First-principles data

GW (G₀W₀@r2SCAN) run on SnSi5N8 (space group Pm), +2.25% shear strain between [010] and [001] finished: onset of strong absorption (10 per μm) = 6.143 eV, reflectance at 589 nm = 10.70 %, refractive index at 589 nm = 1.972, extinction coefficient at 589 nm = 0.000, refractive index at 193 nm = 2.366, extinction coefficient at 193 nm = 0.207
r2SCAN+rVV10 run on trigonal strontium subnitride (space group P-3m1) finished: permittivity at 633 nm (ε1) = 5.6, permittivity at 633 nm (ε2) = 3.5
DFT (r2SCAN) run on rhombohedral indium(III) oxide, calculated at 300 K finished: frequency below which heat is carried in 100 nm grains (50%) = 94 cm-1, frequency below which heat is carried in 100 nm grains (90%) = 201 cm-1
DFT (r2SCAN) run on NaY3SiS7 (space group P63), at 300 K finished: cubic forces at classical thermal displacements percent of harmonic = 16, four phonon percent of heat carrying phonons scattering = 5, tunnelling percent of conductivity = 15
DFT (PBEsol) run on CaMnF6 (space group P312) finished: bulk modulus = 44 GPa
DFT (r2SCAN) run on triclinic ordered Mg0.8Zn0.2In (space group P-1) finished: absorption of a small sphere in water (400 to 700 nm) = 4.6 μm²/μm³, absorption of a small sphere in water (700 to 1350 nm) = 1.5 μm²/μm³
r2SCAN+rVV10 with HSE06 band edges run on hexagonal boron nitride, interstitial arsenic finished: unpaired electrons (charge +2) = 1, unpaired electrons (charge +1) = 2, unpaired electrons (charge 0) = 1, unpaired electrons (charge -1) = 0.00, unpaired electrons (charge -3) = 0.00
PET-OMat-S (machine-learned potential) run on trigonal MoCrC (space group P3m1) finished: volume = 11 Å³ per atom
r2SCAN+rVV10 with HSE06 band edges run on orthorhombic La2MgZnTe5 (space group Cmc21), tellurium-site vacancy, Wyckoff position 4a (0, 0.29, 0.02) (remark: further charges may be stable) finished: zero phonon line (hole capture at charge +1) = 1.03 eV, relaxation energy (hole capture at charge +1) = 0.30 eV, mean phonon energy (hole capture at charge +1) = 16 meV, lower bound on the Huang Rhys factor (hole capture at charge +1) = 18.6, classical barrier to nonradiative capture (hole capture at charge +1) = 0.44 eV, emission peak if radiative (hole capture at charge +1) = 0.73 eV
r2SCAN+U, with HSE06's ε∞ run on TiV2O6 (space group Amm2) finished: static dielectric constant = 136
r2SCAN+U run on monoclinic Na3Cd2UO6 (space group C2/m) finished: volume = 13 Å³ per atom
r2SCAN+rVV10 run on monoclinic La4SBr5 (space group C2/m) finished: mean Bader basin volume (La) = 24.4 Å³, mean Bader basin volume (S) = 26.6 Å³, mean Bader basin volume (Br) = 37.5 Å³
r2SCAN+rVV10 run on Ca2CuO2Br2 (space group I4/mmm), at 300 K finished: median free path (heat carriers) = 9.1 nm, median speed (heat carriers) = 2.6 km/s, median lifetime (heat carriers) = 3.4 ps
r2SCAN+rVV10 run on (2 1 1)-oriented cubic Sc3AlO surface (space group Pm-3m) finished: surface energy = 1.7 J/m²
DFT (r2SCAN) run on CaGe (space group Pnma), spin-orbit: if heavy finished: logarithmic mean energy of the phonons that couple in r2SCAN, with any correction for spin-orbit coupling = 15.8 meV, product of λ and the phonons' mean square energy in r2SCAN, with any correction for spin-orbit coupling = 96 meV²
r2SCAN+U run on orthorhombic manganese selenate (space group Pnma) finished: volume = 14 Å³ per atom [experiment: volume 13.39 Å³/atom (diffraction)]